Calculated properties

TlBe2VF8 [R-3] was studied in hybrid DFT (HSE06), where its calculated band gap equals 3.80 eV.

Within DFT (r2SCAN), TaNbPdAu [P4mm] (remark: elastically unstable) is found to have a density of 14.1 g/cm³.

In the lab, MgMoO4 (C2/m) shows an optical gap of 4.97 eV (the energy at which the edge's Urbach tails converge, from 100 to 500 K, by optical absorption, on a single crystal). Within optB88-vdW, wolframite-type magnesium molybdate [P2/c] (-3.6% isotropic strain within the (001) plane) is found to have a calculated smallest direct gap of 2.637 eV.

V4Ru5In [P4/mmm] was studied in DFT (r2SCAN), where its permittivity at 633 nm (ε1) equals 8.7 and its permittivity at 633 nm (ε2) equals 37.

SbPbF7 [P-1] was studied in r2SCAN+rVV10, where its lattice constant a equals 4.682 Å, its lattice constant b equals 7.353 Å, its lattice constant c equals 7.562 Å, its density equals 6.310 g/cm³ and its mean distance to the nearest neighbour equals 1.980 Å.

Sr2ZnCd3Pb2Si2 [C2] was studied in DFT (r2SCAN) (remark: without LO-TO splitting), where its top optical phonon equals 250 cm-1.

The (111) surface of YPd3S4 [Pm-3n] (ending in half a plane of Y over Pd3S4) was studied in DFT (r2SCAN), where its tensile surface stress averaged over directions equals 1.4 N/m.

Within r2SCAN+rVV10, LiCuIn2S4 [I-4] is found to have a bulk modulus of 58 GPa.

Ba2SiTe4 [P21/m] was studied in r2SCAN+rVV10, where its mean Bader basin volume (Ba) equals 29.4 Å³, its mean Bader basin volume (Si) equals 15.0 Å³ and its mean Bader basin volume (Te) equals 46.5 Å³.

Within r2SCAN with HSE06 band edges, the Yb–AlAs(110) interface (remark: this method failed a lab check: a barrier's change between two contacts on one III–V crystal; this method failed a lab check: a barrier's change between two nitrides or other such compounds on Si or Ge) is found to have an electron barrier of 0.523 eV and a hole barrier of 1.47 eV.

BaCe2NiS5 [I4/mcm] was studied in hybrid DFT (HSE06), where its calculated band gap equals 2.13 eV.

Within hybrid DFT (HSE06), Te_Ta in amorphous O-Ta (28.6 at.% Ta, balance O) (site-averaged) (remark: this method failed its lab check; a learned potential made the glass) is found to have an effective correlation energy U (charge 0) of -1.26 eV.